DFT results

Crystal  Space group  System  experiment  Functional  Remark  Result
Pt (111) [Fm-3m]/BaNbO3 (111) [Pm-3m]  -  -  -  r²SCAN+rVV10  -  work of separation per unit area 4.37 J/m2; shortest nearest-neighbour distance across the interface 2.50 angstrom; contact potential 1.75 eV
Pnma Sb2Se3(100) on P63/m Si3N4(10-10)  -  -  -  r²SCAN+rVV10 with HSE06 band edges  -  Ev(Sb2Se3) - Ev(Si3N4) 0.88 eV; Ec(Sb2Se3) - Ec(Si3N4) -3.57 eV
cubic LiYPdSn  #216  -  -  BEEF-vdW  -  minimum optical phonon frequency ω_min at the Γ point (imaginary modes negative) 107.5 cm-1
VNi3 in contact with H-terminated diamond (111)  -  -  -  r²SCAN with HSE06 band edges  this method failed its lab check  n-type Schottky barrier height 4.61 eV; p-type Schottky barrier height 0.69 eV
cubic Na3SbTe3  #198  -  -  HSE06  -  computed electronic band gap 2.12 eV
Zr3TiBi2  Immm  (101) surface, ending in half a plane of Zr over Ti  -  r2SCAN  -  electron work function 3.33 eV
PbGa2Cl2F6  P-3m1  -  -  r²SCAN+rVV10 shifted to the HSE06 gap  -  E_onset (direct absorption, α = 1/μm) 6.23 eV; computed E_onset − Eg 0.02 eV; E_onset (direct absorption, α = 10/μm) 6.56 eV; direct absorption coefficient at 589 nm 0.00 per μm; ideal solar cell efficiency η (thickness L = 0.5 μm, direct absorption) 0.0 %
Cu2ZnSnSe4  I-42m  -2% biaxial strain in the (110) plane  unstrained Cu2ZnSnSe4 (I-42m): volume = 22.93 Å³/atom (diffraction)  HISS  -  average volume per atom 22.5 Å^3/atom
tetragonal PdCu2Zn  #123  -  -  r2SCAN  -  bulk modulus 160 GPa
WMo3Te6Se2  P-6m2  -  -  r²SCAN + SOC  The undoped crystal's own electrons and holes change the coefficient by 10 μV/K or more up to 10¹⁹ per cm³ at 600 K and up to 10²⁰ at 900 K, and the second set's often at heavier doping and lower temperature too. Those values, of which some even have their sign reversed, hang on the gap, and on giving electrons and holes the same relaxation time. r2SCAN usually makes a gap too narrow  Seebeck coefficient α at 300 K without doping -276 μV/K; Seebeck coefficient α at 600 K without doping -179 μV/K; Seebeck coefficient α at 900 K without doping -141 μV/K
(101)-oriented tetragonal Nb3Mo2Ru surface  #123  -  -  r2SCAN  -  electron work function 3.63 eV
rhombohedral Li(O2)4  #166  -  -  HSE06  -  computed band gap in one spin channel 4.04 eV
TbCuB5O10  Ibam  -  -  r2SCAN  4f levels left out  energy above the hull (EAH) 29 meV atom⁻¹; crystallographic density Dx 4.30 g/cc; net moment of the non-4f electrons 1 μB per formula unit
batisite (Na2BaTi2Si4O14)  #46  -  -  r2SCAN  has imaginary modes; without LO-TO splitting  highest phonon wavenumber at q = 0 (without LO–TO splitting) 1190 cm-1
Sc2GeO5  C2/c  -  -  r2SCAN  -  computed lowest direct bandgap 4.97 eV
KGaAl2SnP4  P63mc  temperature: 300  -  Boltzmann equation in r²SCAN+rVV10  -  Tr(κL)/3 at 300 K from DFT (r2SCAN) and the Boltzmann transport equation 11.85 W/mK; vdW-corrected r2SCAN phonon thermal conductivity κph in the direction of poorest heat conduction at 300 K 2.30 W/mK; lattice thermal conductivity anisotropy κ_max/κ_min at 300 K (dispersion-corrected r2SCAN) 7.2; mean relative phonon linewidth at 300 K (dispersion-corrected r2SCAN) 0.6 %; Wigner coherence term as a fraction of the total lattice thermal conductivity at 300 K (r2SCAN, Boltzmann transport) 0.67 %